Calculated properties

intermetallic Er3Ga2 (I4/mcm)
functional: r2SCAN meta-GGA
formation energy relative to the convex hull: 0.0 meV/atom
density: 8.87 g cm⁻³

312 MAX phase Ti3GeC2, spin-restricted
functional: r2SCAN meta-GGA
heat of formation: -0.95 eV/atom

Cu2ZnGe0.75Sn0.25S4 (I-42m), random solid solution
functional: r2SCAN meta-GGA
heat of formation: -0.56 eV/atom

intermetallic Yb3Pd2Ga9(011) (Immm), terminated by half a layer of Ga, with Ga and Pd beneath
functional: r2SCAN meta-GGA
workfunction: 4.17 eV

strontium iridium gold germanide (Sr2IrAu3Ge4) (P-4m2)
functional: r2SCAN meta-GGA
Sr 4d partial density of states at the Fermi level per eV per Sr atom: 0.37
Ir 5d partial density of states at the Fermi level per eV per Ir atom: 1.21
Au 5d partial density of states at the Fermi level per eV per Au atom: 0.13
Ge 4s partial density of states at the Fermi level per eV per Ge atom: 0.073
Ge 4p partial density of states at the Fermi level per eV per Ge atom: 0.43

C12H12FNO3 (P-1)
functional: HSE06 hybrid DFT
calculated E_g: 3.21 eV

trigonal BaSi2, -2% uniaxial deformation along [1-100]
functional: r2SCAN meta-GGA
cell volume per atom: 25.3 Å³/atom
measured: unstrained BaSi2 (P-3m1): volume 25.20 Å³/atom (diffraction)

Na2InAlS4 (I-4)
functional: r2SCAN+rVV10
ratio of bulk modulus to shear modulus: 3.32
longitudinal sound velocity: 4.19 km s⁻¹
S-wave velocity V_S: 1.94 km s⁻¹
mean sound velocity v_m: 2.19 km s⁻¹
Debye temperature: 226 K
κ_min: 0.54 W m⁻¹ K⁻¹

strontium osmium oxide (SrOs2O6) (P-31m)
functional: SevenNet-l3i5 (machine-learned potential)
lowest zone-centre optic mode frequency (negative when imaginary): 98.99 1/cm

VSbS2 (C2/c)
functional: r2SCAN meta-GGA
principal component of the electric field gradient at the vanadium site: -4.24 ×10²¹ V/m²
EFG asymmetry (V): 0.52
magnitude of the V quadrupole coupling constant: 5.33 MHz
highest zero-field quadrupole resonance frequency of the V nuclei: 1.11 MHz
principal component of the electric field gradient at the antimony site: 26.3 ×10²¹ V/m²
EFG asymmetry (Sb): 0.07

BaSiP2O8 (C2/m), missing Si atom
functional: r2SCAN with HSE06 band edges
remark: further charges may be stable
emission FWHM at 300 K for electron capture in charge state -3: 0.94 eV

Ag2SbTe2 (P-1)
functional: r2SCAN+rVV10
D(E_F): 0.009 per eV per atom

ordered Hf0.5Zr0.5N (P4/mmm)
functional: r2SCAN meta-GGA
density: 10.46 g cm⁻³
formation energy with respect to competing phases: 64 meV/atom
cohesive energy (E_coh): 7.31 eV/atom
density of states at the Fermi energy: 0.31 per eV per atom

orthorhombic WO3 (Pbcn), +2.4% uniaxial deformation along [001]
functional: HSE06 hybrid DFT
calculated E_g: 2.88 eV
measured: unstrained WO3 (P21/c): band gap 2.7 eV

Hf2TiGeO8 (P2), neutral Hf vacancy (site 2 of 2), 36-atom cell
functional: vdW-DF-C09
calculated E_gap (HOMO-LUMO): 0.323 eV

AlIn3P2Sb2 (P3m1)
functional: HSE06 hybrid DFT
lowest zone-centre optic mode frequency (negative when imaginary): 34.37 1/cm